Computed values

According to a learned potential, quasi-harmonic to first order, at constant pressure, on a structure that the potential relaxed and DFT didn't, Tb2Rh3In [P-3m1] has a molar heat capacity Cp at 300 K using a machine-learning force field of 147.6 J/(mol K). At the PBEsol, harmonic, at constant volume level, Li2CuSb [F-43m] (element: Sb) shows a PBEsol harmonic phonon heat capacity CV at 298 K of 89.6 J/(mol K). At the a learned potential, harmonic, at constant volume, on a structure that the potential relaxed and DFT didn't level, Na3LiBe2F8 [P21/c] (element: Li) shows a lattice specific heat Cv at 298 K (harmonic phonons, ML potential) of 272 J/(mol K). According to a learned potential, harmonic, at constant volume, on a structure that the potential relaxed and DFT didn't, Ir2BeSi [Fm-3m] has a lattice specific heat Cv at 298 K (harmonic phonons, ML potential) of 86.8 J/(mol K). According to PET-OMAD-S (machine-learned potential), BaMg2Sb2 [C2/m] has a mean linear thermal expansivity at 300 K of 13.72 ×10⁻⁶ K⁻¹, an average Grüneisen parameter at 300 K of 1.218, a heat capacity at 300 K under constant pressure of 121.30 J/(mol K) and an absolute entropy at 298.15 K of 198.60 J/(mol K). At the PBEsol, harmonic level, Rb2Sr(TeO3)2 [R-3] shows an ω_upper/ω_lower for the first phonon band gap (PBEsol, 1 if none) of 1.1, a phonon zero-point energy (ZPE) with the PBEsol functional of 46.6 meV per atom and a vibrational entropy at 298 K (PBEsol) of 364 J/(mol K). At the PET-OMAD-S (machine-learned potential) level, Heusler ScPd2In shows a lowest zone-centre optic mode frequency (negative when imaginary) of 94.13 cm⁻¹, a mean linear thermal expansivity at 300 K of 14.96 ×10⁻⁶ K⁻¹, an average Grüneisen parameter at 300 K of 2.404, a heat capacity at 300 K under constant pressure of 99.16 J/(mol K) and an absolute entropy at 298.15 K of 157.48 J/(mol K). At the PET-OMAD-S (machine-learned potential) level, antiperovskite Sr3SnO [Pm-3m] shows a mean linear thermal expansivity at 300 K of 17.90 ×10⁻⁶ K⁻¹, an average Grüneisen parameter at 300 K of 1.675, a heat capacity at 300 K under constant pressure of 122.05 J/(mol K) and an absolute entropy at 298.15 K of 197.35 J/(mol K). At the PET-OMAD-S (machine-learned potential) level, Heusler LiIrGa2 (under 9 GPa pressure) shows a lowest zone-centre optic mode frequency (negative when imaginary) of 173.8 cm⁻¹, a mean linear thermal expansivity at 300 K of 10.38 ×10⁻⁶ K⁻¹, an average Grüneisen parameter at 300 K of 1.828, a heat capacity at 300 K under constant pressure of 91.16 J/(mol K) and an absolute entropy at 298.15 K of 120.84 J/(mol K). According to PET-OMAD-S (machine-learned potential), ordered YSb0.5P0.5 [P4/mmm] has a mean linear thermal expansivity at 300 K of 9.682 ×10⁻⁶ K⁻¹, an average Grüneisen parameter at 300 K of 1.402, a heat capacity at 300 K under constant pressure of 48.00 J/(mol K) and an absolute entropy at 298.15 K of 69.98 J/(mol K). According to PBEsol, harmonic, MoGe2 [Pnma] (element: Ge) has an ω_upper/ω_lower for the first phonon band gap (PBEsol, 1 if none) of 1, a phonon zero-point energy (ZPE) with the PBEsol functional of 37.6 meV per atom, a vibrational entropy at 298 K (PBEsol) of 83.4 J/(mol K), an average Ge vibrational frequency (PBEsol) of 195 cm⁻¹, a PBEsol ⟨F⟩ of Ge of 177 N/m and a single-axis r.m.s. vibration amplitude of germanium at 0 K calculated with the PBEsol functional of 0.0364 Å. At the a learned potential, quasi-harmonic to first order, at constant pressure, on a structure that the potential relaxed and DFT didn't level, Tb2Pd2In [Immm] shows a molar heat capacity Cp at 300 K using a machine-learning force field of 124.5 J/(mol K). At the GGA-PBEsol level, GaScIn2N4 [R-3m] shows an absolute entropy at 298.15 K of 171.76 J/(mol K). According to PET-OMAD, harmonic (on a structure that the potential relaxed and DFT didn't), Ba2ZnAs2 [Ibam] (element: Ba) has a MLIP ratio of the top to the bottom of the first phonon gap (1 if gapless) of 1.17, a zero-point energy from a machine-learned potential of 19.9 meV per atom, a MLIP vibrational entropy S_vib at 298 K of 221.0 J/(mol K), a lattice specific heat Cv at 298 K (harmonic phonons, ML potential) of 121.5 J/(mol K), a MLIP-predicted mean barium phonon frequency of 77 cm⁻¹ and an rms displacement of Ba along one axis at 298 K from a machine-learned potential of 0.117 Å. According to r2SCAN, harmonic, calcium yttrium aluminate (CaYAlO4) [C2/m] has an edge wavenumber ratio ν_high/ν_low for the first gap in the r2SCAN lattice vibration spectrum (1 in the absence of a gap) of 1, an E_ZPE (r2SCAN) of 68.6 meV per atom and a harmonic vibrational entropy at 298 K from r2SCAN of 127.4 J/(mol K). According to GGA-PBEsol, rock salt potassium hydride (KH) (remark: doubtful) has a mean linear thermal expansivity at 300 K of 36.29 ×10⁻⁶ K⁻¹, an average Grüneisen parameter at 300 K of 1.134, a heat capacity at 300 K under constant pressure of 39.18 J/(mol K) and an absolute entropy at 298.15 K of 50.34 J/(mol K). In the lab, it shows a linear thermal expansion coefficient of 31.9 10⁻⁶/K (295 to 543 K, in situ synchrotron powder XRD) and a heat capacity of 37.91 J/(mol K) (B1, 298 K). At the r2SCAN+rVV10, harmonic level, LaBi2O3 [P-3m1] shows an edge wavenumber ratio ν_high/ν_low for the first gap in the r2SCAN lattice vibration spectrum (1 in the absence of a gap) of 1.14, an E_ZPE (r2SCAN) of 41.1 meV per atom and a harmonic vibrational entropy at 298 K from r2SCAN of 193.8 J/(mol K). According to GGA-PBEsol, B2 caesium iodide (CsI) has a mean linear thermal expansivity at 300 K of 50.77 ×10⁻⁶ K⁻¹, an average Grüneisen parameter at 300 K of 2.176, a heat capacity at 300 K under constant pressure of 54.58 J/(mol K) and an absolute entropy at 298.15 K of 123.06 J/(mol K). In the lab, it shows a linear thermal expansion coefficient of 48.6 10⁻⁶/K (traces of 0.01% Na, 0.05% Rb), a Grüneisen parameter of 2 (expansion), a heat capacity of 51.52 J/(mol K) (CsCl type) and a standard entropy of 127 J/(mol K) (298 K). According to GGA-PBEsol, rock salt NaCl has a mean linear thermal expansivity at 300 K of 37.62 ×10⁻⁶ K⁻¹, an average Grüneisen parameter at 300 K of 1.628, a heat capacity at 300 K under constant pressure of 50.46 J/(mol K) and an absolute entropy at 298.15 K of 71.80 J/(mol K). Experimentally, NaCl (Fm-3m) has a linear thermal expansion coefficient of 40 10⁻⁶/K (cubic, single crystal, 298 K), a Grüneisen parameter of 1.46 (298.15 K, thermodynamic), a heat capacity of 50.5 J/(mol K) (298.15 K, evaluated compilation) and a standard entropy of 72.13 J/(mol K) (298.15 K). At the PET-OMAD-S (machine-learned potential) level, Ta3TiC4 [P4/mmm] shows an absolute entropy at 298.15 K of 156.24 J/(mol K). At the PET-OMAD-S (machine-learned potential) level, Mg4SiGe [P4/mmm] shows a mean linear thermal expansivity at 300 K of 15.61 ×10⁻⁶ K⁻¹, an average Grüneisen parameter at 300 K of 1.350, a heat capacity at 300 K under constant pressure of 139.92 J/(mol K) and an absolute entropy at 298.15 K of 168.84 J/(mol K). According to PET-OMAD-S (machine-learned potential), InGa2AlAs4 [P-4m2] has a lowest zone-centre optic mode frequency (negative when imaginary) of 49.04 cm⁻¹, a mean linear thermal expansivity at 300 K of 5.152 ×10⁻⁶ K⁻¹, an average Grüneisen parameter at 300 K of 0.595, a heat capacity at 300 K under constant pressure of 186.16 J/(mol K) and an absolute entropy at 298.15 K of 272.64 J/(mol K). At the PBEsol, quasi-harmonic to first order, at constant pressure level, ThRu2SiC [Cmcm] shows a heat capacity at constant pressure at 300 K by PBEsol of 108.5 J/(mol K). At the PET-OMAD, quasi-harmonic to first order, at constant pressure (on a structure that the potential relaxed and DFT didn't) level, Hf6N [R-3] shows a molar heat capacity Cp at 300 K using a machine-learning force field of 163.1 J/(mol K). According to GGA-PBEsol, Cs2PtC2 [P-3m1] has an absolute entropy at 298.15 K of 201.15 J/(mol K). At the PET-OMAD-S (machine-learned potential) level, HfAg2In [Fm-3m] shows a lowest zone-centre optic mode frequency (negative when imaginary) of 110.7 cm⁻¹, a mean linear thermal expansivity at 300 K of 15.30 ×10⁻⁶ K⁻¹, an average Grüneisen parameter at 300 K of 2.374, a heat capacity at 300 K under constant pressure of 100.64 J/(mol K) and an absolute entropy at 298.15 K of 179.32 J/(mol K). According to a learned potential, harmonic, on a structure that the potential relaxed and DFT didn't, GdMgOsH6 [F-43m] (element: H) has a MLIP ratio of the top to the bottom of the first phonon gap (1 if gapless) of 1.07, a zero-point energy from a machine-learned potential of 138.5 meV per atom, a MLIP vibrational entropy S_vib at 298 K of 137.7 J/(mol K), a MLIP-predicted mean hydrogen phonon frequency of 1050 cm⁻¹ and an rms displacement of H along one axis at 298 K from a machine-learned potential of 0.166 Å. At the PET-OMAD-S (machine-learned potential) level, Ru3OsAl4 [Im-3m] shows a mean linear thermal expansivity at 300 K of 7.846 ×10⁻⁶ K⁻¹, an average Grüneisen parameter at 300 K of 1.802, a heat capacity at 300 K under constant pressure of 179.68 J/(mol K) and an absolute entropy at 298.15 K of 206.88 J/(mol K). At the GGA-PBEsol level, D022 tantalum trialuminide (TaAl3) shows a mean linear thermal expansivity at 300 K of 8.786 ×10⁻⁶ K⁻¹, an average Grüneisen parameter at 300 K of 1.564, a heat capacity at 300 K under constant pressure of 89.28 J/(mol K) and an absolute entropy at 298.15 K of 96.12 J/(mol K). In the lab, it shows a linear thermal expansion coefficient of 11.7 10⁻⁶/K. According to PBEsol, quasi-harmonic to first order, at constant pressure, SrPbZr2S6 [Pmc21] has a heat capacity at constant pressure at 300 K by PBEsol of 237 J/(mol K). At the PBEsol, harmonic level, BaBeSi2Te6 [P1] (element: Ba) shows an ω_upper/ω_lower for the first phonon band gap (PBEsol, 1 if none) of 1.12, a phonon zero-point energy (ZPE) with the PBEsol functional of 31.1 meV per atom, a vibrational entropy at 298 K (PBEsol) of 409 J/(mol K), an average Ba vibrational frequency (PBEsol) of 49 cm⁻¹, a PBEsol ⟨F⟩ of Ba of 22 N/m and a single-axis r.m.s. vibration amplitude of barium at 0 K calculated with the PBEsol functional of 0.053 Å. At the PBEsol, quasi-harmonic to first order, at constant pressure, with the electrons' part, if any level, Y3Ni3C2 [P-4m2] shows a heat capacity at constant pressure at 300 K by PBEsol of 172.8 J/(mol K).